DFT results

Q: What does HSE06 give for CsHBrCl in Ima2, No. 46?
A: The theoretical bandgap is 5.86 eV.

As measured, unstrained MgO (Fm-3m) has a volume of 9.34 Å³/atom (296 K, diffraction).
Q: What does PET-OMAD-S (machine-learned potential) give for rock-salt MgO (biaxially strained by -1% in the (111) plane)?
A: The volume per atom is 9.2 A^3/atom.

Q: What does r²SCAN give for ZrCo2Al5 in I4/mmm?
A: The volume per atom is 14.3 A^3/atom.

Task: estimate the r²SCAN result for LaCl in R-3m, No. 166.
Answer: ΔH_f -1.79 eV atom⁻¹

When FeMn2O4 (spinel) is measured, the saturation moment per atom is 0.221 μB.
Task: estimate the r2SCAN+U result for inverse spinel FeMn₂O₄ in Imma, No. 74.
Answer: site magnetic moment (max.) 3.95 Bohr magnetons, net magnetization 0.00 T and magnetic energy difference ΔE = E_other − E_FM (lowest-energy other order) -109 meV per magnetic atom

When LiI (Fm-3m) is measured, the highest zone-centre phonon is 144 cm⁻¹ (film, far-infrared transmission).
Q: What does r2SCAN+rVV10 give for hexagonal LiI?
A: The highest Γ-point phonon frequency without LO–TO splitting is 314 1/cm.

Experiment gives CsI (Pm-3m) a band gap of 6.1 eV (CsCl type).
Q: What does r2SCAN+D3(BJ) give for B2 CsI?
A: The theoretical bandgap is 4.62 eV.

Q: What does r²SCAN give for PtSrP in P6₃/mmc, No. 194?
A: The D_calc is 7.90 g/cc, the formation energy with respect to competing phases is 18 meV per atom, the cohesive energy (E_coh) is 4.86 eV atom⁻¹ and the DOS(E_F) is 0.49 per eV per atom.

Q: What does r2SCANh give for Lu₂SrO₄ in Pnma, No. 62?
A: The theoretical smallest direct gap is 5.03 eV and the D_calc is 8.58 g/cc.

Task: estimate the EAM (force field) result for Cu₂AlTi in P4mm, No. 99.
Answer: lowest zone-center optical phonon frequency (negative if imaginary) 137.6 1/cm

Task: estimate the r2SCAN+rVV10, for the best-conducting or the mean polarisation result for Bi₃Ba₂Li in I4mm, No. 107.
Answer: lowest plasmon energy ħω_p (highest-conductivity or averaged polarization) 10.97 eV

Task: estimate the r2SCAN+rVV10 result for Al2TeSe2 in Cmc21.
Answer: D_calc 4.13 g/cc, formation energy with respect to competing phases 45 meV per atom and cohesive energy (E_coh) 3.88 eV atom⁻¹